Calculated properties

r²SCAN run on LiAg2NbSe4 in P-42m finished: unit-cell parameter a = 6.125 Å, lattice parameter c = 6.369 Å
HSE run on Fe₃Ti₂As₂ in No. 160 finished: unit-cell parameter a = 3.969 Å, lattice parameter c = 19.35 Å, mass density = 7.795 g/cm³, avg. NN distance r_NN = 2.395 Å, average distance between Ti and its 11 nearest neighbours = 2.598 Å
r²SCAN run on CrMo₂VO₆ in No. 146, at 8 GPa finished: unit-cell parameter a = 4.590 Å, lattice parameter c = 15.64 Å, mass density = 6.824 g/cm³, avg. NN distance r_NN = 1.963 Å, minimum distance from Cr to its nearest neighbors = 1.949 Å, longest center-to-vertex distance in the Cr coordination polyhedron = 2.028 Å
HSEsol run on stannic fluoride (SnF₄) in No. 139 finished: unit-cell parameter a = 4.054 Å, lattice parameter c = 8.014 Å; vs measured: a = 4.048, c = 7.93 Å (SnF4 type)
GGA-PBEsol run on Ti2Co5Ag3 in P3m1, Cd substituting for Ag (site 1 of 3), 11.1% Cd finished: unit-cell parameter a = 2.657 Å, lattice parameter c = 22.16 Å, average bond length at the dopant site (12 nearest neighbors) = 2.710 Å, per-atom volume change ΔV/V_0 = 0.521 %
HSE06+D3 run on hexagonal close-packed argon finished: unit-cell parameter a = 3.914 Å, lattice parameter c = 6.399 Å, mass density = 1.563 g/cm³, avg. NN distance r_NN = 3.914 Å, minimum distance from Ar to its nearest neighbors = 3.914 Å, longest center-to-vertex distance in the Ar coordination polyhedron = 3.917 Å; vs measured: a = 3.761, c = 6.143 Å (hcp, 4 K, metastable); Ar (solid, Fm-3m): density = 1.622 g/cm³ (solid at melting point)
r2SCAN+rVV10 run on TaWSe2Te2 in P3m1 finished: unit-cell parameter a = 3.491 Å, lattice parameter c = 13.62 Å, mass density = 8.985 g/cm³, avg. NN distance r_NN = 2.630 Å, minimum distance from Se to its nearest neighbors = 2.563 Å, longest center-to-vertex distance in the Se coordination polyhedron = 2.577 Å
r²SCAN run on ordered LaPd₂Ge₁.₅Si₀.₅ in No. 115 finished: unit-cell parameter a = 4.365 Å, lattice parameter c = 10.07 Å
GGA-PBEsol run on GaMn₂Si in No. 65 finished: unit-cell parameter a = 3.736 Å, cell parameter along the b axis = 3.740 Å, lattice parameter c = 6.819 Å, mass density = 7.239 g/cm³, avg. NN distance r_NN = 2.485 Å, average distance between Ga and its 12 nearest neighbours = 2.631 Å
r²SCAN run on ZnLa₂BaO₅ in No. 140 finished: unit-cell parameter a = 6.904 Å, lattice parameter c = 11.59 Å, mass density = 6.739 g/cm³, avg. NN distance r_NN = 2.212 Å, average distance between Ba and its 10 nearest neighbours = 2.955 Å; vs measured: a = 6.91, c = 11.598 Å (diffraction)
r²SCAN run on Mg5Au3 in P63/mcm, Li substituting for Mg (8-fold site), 1 in 20 finished: unit-cell parameter a = 7.953 Å, lattice parameter c = 5.537 Å, average bond length at the dopant site (8 nearest neighbors) = 2.780 Å, per-atom volume change ΔV/V_0 = -1.238 %
r²SCAN run on Sc₆Sb₂P in No. 189, In_Sb defect, 16.7% In finished: unit-cell parameter a = 7.619 Å, lattice parameter c = 3.872 Å, average bond length at the dopant site (9 nearest neighbors) = 3.033 Å, per-atom volume change ΔV/V_0 = 0.324 %
r²SCAN run on Al₆C₃N₂ in No. 166, F_N defect, 1 in 8 finished: unit-cell parameter a = 3.278 Å, lattice parameter c = 40.04 Å, per-atom volume change ΔV/V_0 = 1.100 %
r²SCAN run on Mg2CoSn in P63/mmc, +2% uniaxial strain along [11-20] finished: unit-cell parameter a = 4.388 Å, lattice parameter c = 8.624 Å, mass density = 5.155 g/cm³, avg. NN distance r_NN = 2.672 Å, minimum distance from Co to its nearest neighbors = 2.531 Å, longest center-to-vertex distance in the Co coordination polyhedron = 2.988 Å
r²SCAN run on InZnLa in No. 186, Sn_In defect, 1 in 8 finished: unit-cell parameter a = 4.771 Å, lattice parameter c = 7.851 Å, average bond length at the dopant site (3 nearest neighbors) = 2.838 Å, per-atom volume change ΔV/V_0 = -0.012 %
r²SCAN run on VGa in Cmcm, -1.5% biaxial strain in the (001) plane finished: unit-cell parameter a = 2.653 Å, cell parameter along the b axis = 9.892 Å, lattice parameter c = 4.178 Å, mass density = 7.311 g/cm³, avg. NN distance r_NN = 2.500 Å, minimum distance from V to its nearest neighbors = 2.500 Å
r2SCAN-L run on chalcopyrite silver aluminium diselenide in No. 122 finished: unit-cell parameter a = 6.048 Å, lattice parameter c = 10.849 Å; vs measured: a = 5.968, c = 10.77 Å (chalcopyrite, 298 K)
r²SCAN run on Au₂ScMg in No. 194 finished: unit-cell parameter a = 4.546 Å, lattice parameter c = 8.592 Å, mass density = 10.00 g/cm³, avg. NN distance r_NN = 2.769 Å
GGA-PBEsol run on Ga₂CoFe₅ in No. 55, -1.5% uniaxial strain along [100] finished: unit-cell parameter a = 5.017 Å, cell parameter along the b axis = 10.13 Å, lattice parameter c = 3.629 Å, mass density = 8.596 g/cm³, avg. NN distance r_NN = 2.504 Å, minimum distance from Fe to its nearest neighbors = 2.505 Å
HSE run on Pb2Cd2SnS5 in I4mm, +1% biaxial strain in the (110) plane finished: unit-cell parameter a = 4.114 Å, lattice parameter c = 29.08 Å, mass density = 6.198 g/cm³, avg. NN distance r_NN = 2.664 Å, minimum distance from Sn to its nearest neighbors = 2.616 Å, longest center-to-vertex distance in the Sn coordination polyhedron = 3.697 Å
GGA-PBEsol run on CuNpTe₂ in No. 14 (remark: doubtful) finished: unit-cell parameter a = 6.414 Å
HSE run on ordered Cd₀.₈Hg₀.₂S₀.₆Te₀.₄ in No. 8 finished: unit-cell parameter a = 14.45 Å, cell parameter along the b axis = 4.358 Å, lattice parameter c = 10.64 Å, mass density = 5.724 g/cm³, avg. NN distance r_NN = 2.609 Å, lattice angle β of the conventional cell = 119.9 degrees
r²SCAN run on FeRu₂Ti₃ in No. 123, at 6 GPa finished: unit-cell parameter a = 3.007 Å, lattice parameter c = 9.002 Å, mass density = 8.192 g/cm³, avg. NN distance r_NN = 2.594 Å, minimum distance from Ru to its nearest neighbors = 2.617 Å, longest center-to-vertex distance in the Ru coordination polyhedron = 2.622 Å
HSE run on Al₃In₄Sb₇ in No. 160, -1.5% biaxial strain in the (0001) plane finished: unit-cell parameter a = 4.446 Å, lattice parameter c = 78.09 Å, mass density = 5.189 g/cm³, avg. NN distance r_NN = 2.725 Å, minimum distance from In to its nearest neighbors = 2.772 Å, longest center-to-vertex distance in the In coordination polyhedron = 2.830 Å